First-principles data

We ran RPBE on Re2C in P63/mmc and found that its bulk modulus B is 389 GPa. Experimentally, it has a bulk modulus of 375 GPa (single crystal, single-crystal XRD under compression).